DFT results

HSE06 hybrid DFT predicts that trichlorosulfonium hexachloroantimonate [R-3m] has a calculated direct band gap of 3.04 eV, a calculated band-gap energy (incl. SOC) of 3.04 eV and a calculated direct band gap with SOC of 3.04 eV.
DFT (PBE) predicts that PrNi5 [P6/mmm] (remark: 4f moments left out) has a total magnetic moment per atom of 0.25 μB per atom.
r2SCAN meta-GGA predicts that LaNiIr [Imma] has a wavelength at the reflectance minimum of 470 nm and a dip reflectance of 49 %.
HSE06 hybrid DFT predicts that CaFe3(CO3)4 [R3] has a largest absolute integrated magnetization in any Fe atomic sphere of 3.47 Bohr magnetons.
r2SCAN's bands fitted to HSE06's (with spin-orbit coupling) gives ordered SnTe0.5Se0.5 [P2_1/m] (temperature: 900, bands: hse06, carriers: electrons, doping: 19) an electronic band gap used (HSE06 hybrid functional, spin-orbit effects included) of 0.89 eV.
r2SCAN+U gives BaFe4Sb2O12 [I4/m] a ΔE_hull of 11 meV per atom, a D_calc of 5.55 g/cm3 and an E_form (SOC) of -1.910 eV per atom.
r2SCAN+rVV10 predicts that tetragonal Cu2CdSiTe4(001) on a cubic BaSnO3(100) substrate has an ideal work of separation of 0.853 J/m2, a shortest distance across the interface of 1.94 Å and a potential step due to the interface dipole of -0.477 eV.
MACE-MPA-0+D3(BJ) (machine-learned potential) predicts that CsAuSe2O8 [P-1] has a lowest optical phonon frequency at Γ (imaginary shown as negative) of 36.77 cm⁻¹.
r2SCAN+rVV10 with HSE06 band edges gives La vacancy in La4Bi2S9 [Pnma] (site 4c at 0.32 0.25 0.27, in the growth that favours it most) (remark: further charges may be stable) a ΔE_f(q = +3) with the Fermi energy at the VBM of 1.12 eV, a ΔE_f(q = +1) with the Fermi energy at the VBM of 1.94 eV, a ΔE_f(q = -1) with the Fermi energy at the VBM of 3.25 eV and a ΔE_f(q = -3) with the Fermi energy at the VBM of 4.69 eV.
r2SCAN meta-GGA gives Ge_Ga[0] in Ca3Pd2Ga3Ge [P31m] (27-atom cell) an average outward relaxation of the first-neighbor shell around the defect of -0.002 Å and a greatest distance moved by any host atom of 0.041 Å.
r2SCAN meta-GGA predicts that Sr2Pd6As3 [P-62m] has a shortest Pd–As bond length of 2.50 Å and a shortest Sr–Pd bond length of 3.07 Å.
r2SCAN+rVV10 predicts that CaSO4 [Pnma] has a bulk elastic modulus of 54 GPa. Experimentally, CaSO4 (Cmcm) has a bulk modulus of 54.9 GPa (295 K, Voigt-Reuss-Hill average of measured elastic constants).
r2SCAN with HSE06 band edges gives B_Ga in OsGa3 [P4_2/mnm] (site 4c at 0 0.5 0, in the growth that favours it most) a ΔE_f(q = 0) with the Fermi energy at the VBM of 1.27 eV.
r2SCAN+rVV10 with HSE06 band edges gives In_Sn in K3PaSn2S6 [C2/m] a zero-phonon line (ZPL) for electron capture at q = 0 of 1.05 eV, a lattice reorganization energy λ (e⁻ capture, initial q = 0) of 0.47 eV, a ⟨ħω⟩ (e⁻ capture, initial q = 0) of 21 meV, a lower-bound estimate of the Huang–Rhys parameter S for electron trapping in charge state 0 of 22.2, a classical nonradiative multiphonon (NMP) barrier for electron capture in charge state 0 of 0.18 eV and a free-to-bound emission peak (radiative electron capture, initial q = 0) of 0.58 eV.
PBEsol+DMFT at 600 K gives La4Nb6O19 [I23] (double counting: following, bands: pbesol, kelvin: 600) a spectral weight on magnetic ions normalised to the total at the poorer edge of the DMFT energy gap, assigned 0 if there is no gap or a broad band sets it of 0.00 %.
r2SCAN meta-GGA predicts that CoIrZn6 [Pmm2] has a DOS(E_F) (with SOC) of 0.37 per eV per atom and a cohesive energy including spin-orbit coupling of 2.60 eV per atom.